According to r2SCAN+rVV10, P31c Si3N4(10-10) on Pbca ZnAs(010) has a work of separation per unit area of 2.41 J m-2, a minimum interfacial distance of 1.93 Å and an interface dipole potential of -0.31 eV.
At the DFT (r2SCAN) level, SrTiIr2Al [I-4m2] shows a resistivity–mean free path product along the worst axis of 22.7 ×10⁻¹⁶ Ω m².
At the DFT (r2SCAN) level, Rh6Sn4B [#194] shows a bulk modulus K of 163 GPa.
At the r2SCAN+rVV10 level, manganese gallium selenide [#111] shows a Neel temperature of 39 K, a magnetic ordering temperature in the mean-field approximation of 48 K, a paramagnetic Curie temperature θp of -75 K, a bandwidth of spin-wave excitations of 5.6 meV, a spin-wave velocity along the fastest direction of 4.4 km/s and a slowest spin-wave velocity vsw of 3.2 km/s. As measured, MnGa2Se4 (I-4) has a Néel temperature of 6.4 K (from the peak in heat capacity, on a single crystal) and a Curie-Weiss temperature of -23 K (give or take 2, by magnetic susceptibility, on a powder).
According to DFT (r2SCAN), the (111) surface of TmRh3C [Pm-3m] (ending in half a plane of C over TmRh3) has an outward displacement of the outermost C atoms relative to the slab centre of -0.28 Å.
According to CHGNet 0.3.0 (machine-learned potential), manganese [#166] has a cell volume per atom of 10.7 Å³/atom. In the lab, Mn (I-43m) shows a volume of 12.20 Å³/atom (diffraction).
According to r2SCAN + SOC, La2Te2S [#36] has an undoped electrical conductivity over relaxation time along the a axis at 900 K of 0.0020 ×10¹⁸ per Ω m s, a b-axis electrical conductivity per relaxation time σ/τ of the undoped material at 900 K of 0.00065 ×10¹⁸ per Ω m s and a σc/τ (undoped, 900 K) of 0.00098 ×10¹⁸ per Ω m s.
According to r2SCAN+rVV10, CsTlAs [#12] has an E_above_hull of 15 meV atom⁻¹, a crystal binding energy relative to isolated atoms of 2.47 eV atom⁻¹, a mass density of 6.13 g/cm³ and a DFT+SOC formation energy of -0.406 eV atom⁻¹.
According to DFT (r2SCAN), In4As3S [#121] has an intrinsic resistivity at 300 K of 46.0 μΩ cm.
At the DFT-PBEsol level, AgSn2Br5 [#15] shows a lowest optical phonon frequency at Γ (imaginary shown as negative) of 12.01 cm-1, a one-third of the trace of the high-frequency dielectric tensor of 7.081 and a directionally averaged long-wavelength refractive index of 2.661.
At the hybrid DFT (HSE06) level, ScNiAs [F-43m] shows a calculated bandgap of 0.71 eV.
At the r2SCAN+rVV10 level, Bi2O2Se(103) (I4/mmm) covered by Ag(111) (Fm-3m) shows a minimum interfacial distance of 2.33 Å and an interface dipole potential of 0.441 eV.
According to DFT (r2SCAN), IrSbTe [#198] has a cell volume per atom of 22.3 Å³/atom.
At the DFT (r2SCAN) level, a-W0.7Al0.3 (remark: a learned potential made the glass; some cells are partly ordered) shows a specific heat capacity in the harmonic approximation at 100 K of 0.110 kJ/(kg K), a specific heat capacity in the harmonic approximation at 150 K of 0.139 kJ/(kg K), a specific heat capacity in the harmonic approximation at 200 K of 0.154 kJ/(kg K), a specific heat capacity in the harmonic approximation at 250 K of 0.163 kJ/(kg K), a specific heat capacity in the harmonic approximation at room temperature of 0.168 kJ/(kg K) and a specific heat capacity in the harmonic approximation at 400 K of 0.174 kJ/(kg K).
At the r2SCAN+rVV10 level, CsRb2Au3Sb2 [#166] shows a calculated Eg^dir (with SOC) of 1.34 eV.
At the DFT (r2SCAN) level, Al on C's site next to Ge on C's site in C [Fd-3m] shows a charge-state transition level (+1/0) referenced to the VBM of 2.04 eV and a charge-state transition level (0/−1) referenced to the VBM of 2.65 eV.
At the DFT (r2SCAN) level, Y(CN2)F [#63] shows a vibrational Helmholtz free energy at 50 K of 95 meV atom⁻¹, a vibrational Helmholtz free energy at 100 K of 94 meV atom⁻¹, a vibrational Helmholtz free energy at 200 K of 86 meV atom⁻¹, a vibrational Helmholtz free energy at 298 K of 71 meV atom⁻¹, a vibrational Helmholtz free energy at 600 K of -8 meV atom⁻¹ and a vibrational Helmholtz free energy at 1000 K of -163 meV atom⁻¹.
At the r2SCAN+rVV10 with HSE06 band edges level, Sb at the Ge position in K2GeAs2 [#72] shows a full width at half maximum of the emission band at room temperature for electron capture at charge +1 of 0.30 eV.
According to PET-OMAD-S (machine-learned potential), Ge2N2O [#139] (remark: without LO-TO splitting) has a maximum zone-center phonon frequency (no LO-TO splitting) of 927 cm-1.
According to r2SCAN + SOC, CdP2 [Pna21] has a Seebeck coefficient at zero doping and T = 900 K of -142 μV/K.
At the DFT (r2SCAN) level, BaPt2S3 [#92] shows a number of electrons in occupied 5p states per Ba atom of 6.0, a mean energy of the filled barium 5p states measured from the valence band edge of -13.18 eV, a number of electrons in occupied 5d states per Pt atom of 8.7, a mean energy of the filled platinum 5d states measured from the valence band edge of -3.02 eV, a number of electrons in occupied 3p states per S atom of 4.7 and a mean energy of the filled sulfur 3p states measured from the valence band edge of -3.59 eV.
At the DFT (r2SCAN) level, Hf2Pd4Au3 [#12] shows a principal EFG component Vzz at the Hf site of 4.61 ×10²¹ V/m², a magnitude of e²qQ/h at the Hf site of 376 MHz and a highest nuclear quadrupole resonance frequency of hafnium of 79.6 MHz.
According to PBEsol+DMFT, Fe3CoPt2 [#10] ((010)-plane biaxial strain: -3.6%, cell clamped out of plane) has a largest screened d-shell local moment in the paramagnetic phase of 2.125 μB and a maximum equal-time d-shell moment of 2.533 μB.
According to r2SCAN+rVV10 with HSE06 band edges, the YB4(100) (P4/mbm)/AgInS2(101) (I-42d) interface (remark: this method failed a lab check: a barrier's change between two metals on one substrate) has a φBn of 0.05 eV and a φBp of 1.41 eV.
At the r2SCAN, against HSE06's band edges level, the H interstitial in gallium arsenide shows a donor level below the CBM of 0.52 eV, an acceptor energy level EA measured from the top of the valence band of 0.83 eV, a trap depth of the deepest defect level, relative to the nearest band edge of 0.52 eV and a H⁺ interstitial formation energy at the valence band edge of 1.49 eV.
According to DFT-PBEsol, Cd2Sn2BiAs3 [#5] has a lowest optical phonon frequency at Γ (imaginary shown as negative) of 31.40 cm-1.
According to DFT-PBEsol, SrCaMg3Ga [R3m] has a DOS within ~0.4 eV of EF of 0.647 states/eV per atom, a highest Γ-point phonon frequency of the simulation cell of 291.6 cm-1 and a ΔH_mix relative to Ca2Mg3Ga (R-3m) and Sr2Mg3Ga (R-3m) of 2.909 meV atom⁻¹.
At the DFT (r2SCAN) level, La4MgAg5 [#123] shows an interband imaginary permittivity ε″ at 0.5 eV of 65, an interband imaginary permittivity ε″ at 0.75 eV of 32, an interband imaginary permittivity ε″ at 1 eV of 25, an interband imaginary permittivity ε″ at 1.25 eV of 21, an interband imaginary permittivity ε″ at 1.5 eV of 18 and an interband imaginary permittivity ε″ at 2 eV of 15.
According to r2SCAN+U, lithium manganese silicate [#7] has an E_above_hull of 7 meV atom⁻¹ and a mass density of 3.14 g/cm³.
At the DFT (r2SCAN) level, TiWTc [Cmcm] shows a number of electrons in occupied 3d states per Ti atom of 2.8, a centroid of the occupied Ti 3d PDOS (EF = 0) of -1.98 eV, a number of electrons in occupied 5d states per W atom of 5.0, a centroid of the occupied W 5d PDOS (EF = 0) of -2.80 eV, a number of electrons in occupied 4d states per Tc atom of 6.2 and a centroid of the occupied Tc 4d PDOS (EF = 0) of -2.36 eV.
According to DFT (r2SCAN), Rh5B4 [P63/mmc] has a shear modulus of elasticity of 91.8 GPa, an E-modulus of 247 GPa, a Poisson's ratio ν of 0.35, a mass density of 9.57 g/cm³, an incompressibility K of 266 GPa and a universal anisotropy of 1.3. Measurements on Rh5B4 (P63/mmc) find a density of 9.6 g/cm³ (hexagonal, theoretical density).
According to MACE-MPA-0 (machine-learned potential), NbWV4 [F-43m] has a lowest optical phonon frequency at Γ (imaginary shown as negative) of 134.5 cm-1.